DFT results

Formula & Space group & Case & Method & Remark & Result & expt. \\
\hline
tetragonal Mg$_6$ZnO$_7$ & I4/mmm & - & DFT (PBEsol) & - & lowest zone-centre optic mode frequency (negative when imaginary) 109.9 cm⁻¹; average κ$_L$ at 300 K 20.83 W/(m K); phonon thermal conductivity κ$_{ph}$ in the plane normal to c at 300 K 24.71 W/(m K); phonon thermal conductivity along the c-axis at 300 K 13.07 W/(m K); orientation-averaged phonon thermal conductivity at 300 K for isotopically pure material 21.95 W/(m K) & - \\
tetragonal YC2 & I4/mmm & -1% uniaxial strain along [110] & DFT (r2SCAN) & - & lowest zone-centre optic mode frequency (negative when imaginary) 322.9 cm⁻¹ & - \\
hexagonal close-packed ruthenium & - & uniaxial strain ∥ [1$\bar{1}$00]: +2%, transverse dimensions constant & PET-MAD-S 1.6 (machine-learned potential) & - & lowest zone-centre optic mode frequency (negative when imaginary) 183.1 cm⁻¹ & - \\
tetragonal AuCuIn$_2$Te$_4$ & I$\bar{4}$2m & at the lattice parameters of AgCuIn$_2$Te$_4$ & PET-OMat-S (machine-learned potential) & - & lowest zone-centre optic mode frequency (negative when imaginary) 21.19 cm⁻¹ & - \\
LaZnAs & P63/mmc & - & optB88-vdW & doubtful: the pseudopotential, basis or grid may have caused an error & lowest zone-centre optic mode frequency (negative when imaginary) 66.17 cm⁻¹ & - \\
tetragonal RhNi$_2$Mg$_3$ & P4/mmm & - & DFT (r2SCAN) & - & lowest zone-centre optic mode frequency (negative when imaginary) 120.1 cm⁻¹ & - \\
white tin (tin) & - & -3.6% uniaxial strain parallel to [100] & DFT (r2SCAN) & - & lowest zone-centre optic mode frequency (negative when imaginary) 42.40 cm⁻¹; EPC constant λ 0.868; electron mean free path (EMFP) at 300 K 8.266 nm & unstrained Sn (I41/amd): electron–phonon coupling constant = 0.6 (by McMillan's formula, inverted McMillan formula from Tc and the Debye temperature) \\
Cs2Sr2BiAs & P4mm & - & PET-OMAD-S (machine-learned potential) & - & lowest zone-centre optic mode frequency (negative when imaginary) 22.79 cm⁻¹ & - \\